DFT results

Calculations on orthorhombic Au2Ru2MoTa (Amm2, orthorhombic) with N12 yield a calculated electronic band gap of 0.0 eV. With r²SCAN+SOC, we obtain for electrons as charge carriers in rhombohedral RhBi2AgO6 (R3, rhombohedral) (remark: The undoped crystal's own electrons and holes change the coefficient by 10 μV/K or more up to 10¹⁹ per cm³ at 300 K, up to 10²⁰ at 600 K and up to 10²⁰ at 900 K, and the second set's often at heavier doping and lower temperature too. Those values hang on the gap, and on giving electrons and holes the same relaxation time. r2SCAN usually makes a gap too narrow. HSE06 gives these bands a gap of 0.86 eV) a thermoelectric power (TEP) at room temperature with doping of 1e+18 per cubic centimetre of -296 uV/K, a thermoelectric power (TEP) at room temperature with doping of 1e+19 per cubic centimetre of -370 uV/K, a thermoelectric power (TEP) at room temperature with doping of 1e+20 per cubic centimetre of -193 uV/K and a thermoelectric power (TEP) at room temperature with doping of 1e+21 per cubic centimetre of -63 uV/K. With HSE06, we obtain for trigonal LaLi3Sb2 (P-3m1, trigonal) a crystallographic density D_x of 4.871 g/cm³, a mean nearest-neighbour distance of 2.870 angstrom, a lattice parameter a of 4.618 angstrom, a unit-cell edge length c of 7.443 angstrom and a mean distance d_avg of the 10 nearest atoms from the Sb site of 3.066 angstrom. With r2SCAN, we obtain for Ba2Pd3AuGa4 (P-4m2) a worst-axis resistivity scaling figure of merit ρ_0 × λ of 36.1 ×10⁻¹⁶ Ω m². Calculations on Mg2CdZn2Se5 (R3m) (+1.5% biaxial strain in the (0001) plane, other dimensions held) with r2SCAN yield a wavenumber of the lowest-lying optical phonon at the Brillouin zone centre (negative if imaginary) of 32.86 1/cm, a one-third of the trace of the high-frequency dielectric tensor of 5.519 and a polarization-averaged long-wavelength refractive index of 2.349. Calculations on RhAl3 (Cmcm) with PET-OMat-S (machine-learned potential) yield a wavenumber of the lowest-lying optical phonon at the Brillouin zone centre (negative if imaginary) of 116.5 1/cm. Calculations on Mg4Ag15Ga (P4/mmm) with r2SCAN yield a bandwidth of hyperbolic dispersion of 0.00 eV and a mean interband ε″ (800–2500 nm) of 12. With r²SCAN+U, we obtain for monoclinic TiS2O6 (P2_1/c, monoclinic) a vibrational free energy at 50 K of 82 meV per atom, a vibrational free energy at 100 K of 80 meV per atom, a vibrational free energy at 200 K of 71 meV per atom, a vibrational free energy at 298 K of 55 meV per atom, a vibrational free energy at 600 K of -25 meV per atom and a vibrational free energy at 1000 K of -185 meV per atom. With r²SCAN+SOC, we obtain for rhombohedral Ge4TeSe3 (R3m, rhombohedral) (remark: The undoped crystal's own electrons and holes change the coefficient by 10 μV/K or more up to 10¹⁸ per cm³ at 300 K, up to 10¹⁹ at 600 K and up to 10²⁰ at 900 K, and the second set's often at heavier doping and lower temperature too. Those values hang on the gap, and on giving electrons and holes the same relaxation time. r2SCAN usually makes a gap too narrow. HSE06 gives these bands a gap of 0.21 eV) a thermopower S (undoped, T = 300 K) of -31 uV/K, a thermopower S (undoped, T = 600 K) of -13 uV/K and a thermopower S (undoped, T = 900 K) of -3 uV/K. Calculations on cubic CoCaLiH6 (F-43m, cubic) with vdW-DF-C09 (remark: without LO-TO splitting) yield a highest Γ-point phonon frequency of 1875 1/cm. With r2SCAN, we obtain for orthorhombic RhLaSb (Pnma, orthorhombic) an intraband plasma frequency of 2.94 eV, an rms band velocity at the Fermi level of 3.23 ×10⁵ m/s, an interconnect figure of merit ρλ of 19.5 ×10⁻¹⁶ Ω m², a smallest principal plasma frequency of 2.53 eV, a max. plasma freq. of 3.60 eV and a ρλ along the most favorable axis of 12.7 ×10⁻¹⁶ Ω m². With r2SCAN, we obtain for monoclinic HfEuSi2O7 (C2, monoclinic) a magnetic polarization J of 0.58 T. Calculations on yttrium at the barium position in orthorhombic BaF2 (Pnma, orthorhombic) with HSE06 yield a donor level (+/0) above E_v of 8.32 eV, a donor level (+/0) below E_c of 0.80 eV, an acceptor level (0/−) above E_v of 8.39 eV and an acceptor level (0/−) below E_c of 0.73 eV. Calculations on the (001) surface of NaPr2OsO6 (P21/c) (ending in half a plane of Pr over O) with r2SCAN yield a γ_surf of 1.7 J m-2. Calculations on monoclinic Ga4Ba3Ge4 (C2/m, monoclinic) with r2SCAN yield an absorptive part of the interband relative permittivity at 0.5 eV of 37, an absorptive part of the interband relative permittivity at 0.75 eV of 27, an absorptive part of the interband relative permittivity at 1 eV of 19, an absorptive part of the interband relative permittivity at 1.25 eV of 18, an absorptive part of the interband relative permittivity at 1.5 eV of 18 and an absorptive part of the interband relative permittivity at 2 eV of 18. Calculations on the (10-10) surface of CeBr3 (P63/m) (13.8 Å film) with HSE06 yield a surface electron affinity (EA) of 3.4 eV. Calculations on orthorhombic YbI2 (Pnma, orthorhombic) with r2SCAN yield a CBM effective mass of 0.50 m_0. With r²SCAN0, we obtain for Li2MoO4 (R-3) a mean atomic volume of 13 Å³ per atom. Experiment gives it a volume of 13.49 Å³/atom (150 K, diffraction). With r²SCAN+U+rVV10, we obtain for Rb3V2Cl9 (P63/mmc) a V atomic magnetic moment μ(V) of 1.71 Bohr magnetons. Calculations on triclinic RuCoF6 (P1, triclinic) with r²SCAN+U shifted to the HSE06 gap yield a static refractive index n(0) of 1.75, an optical dielectric constant of 3.06, an optical constant n at 589 nm of 1.80, a birefringence Δn at long wavelengths of 0.066, a Δn at 589 nm of 0.079 and a lowest photon energy with direct absorption coefficient α_dir ≥ 1 μm⁻¹ of 2.53 eV. Calculations on tetragonal PdNiBaGe2 (I-4m2, tetragonal) with r2SCAN yield a Ge 4s orbital occupancy per atom of 1.6, a barycentre of the filled part of the Ge 4s band referenced to the Fermi energy of -8.70 eV, a Ge 4p orbital occupancy per atom of 3.2 and a barycentre of the filled part of the Ge 4p band referenced to the Fermi energy of -2.89 eV. Calculations on TiIrIn (C2/m) with r2SCAN yield a CIELAB lightness L* of 76, a color coordinate a* of 1, a yellowness (b*) of 2 and a CIELAB chroma C* of 2. Calculations on cubic ReYBa2O6 (Fm-3m, cubic) with r2SCAN yield an absorptive part of the interband relative permittivity at 3 eV of 0.03 and an absorptive part of the interband relative permittivity at 5 eV of 4.0. Calculations on calcite-type InBO3 with r²SCAN+rVV10 yield a crystallographic density D_x of 5.54 g/cm³, an E_compound − E_competing phases of -93 meV per atom and a cohesive energy E_c of 5.84 eV per atom.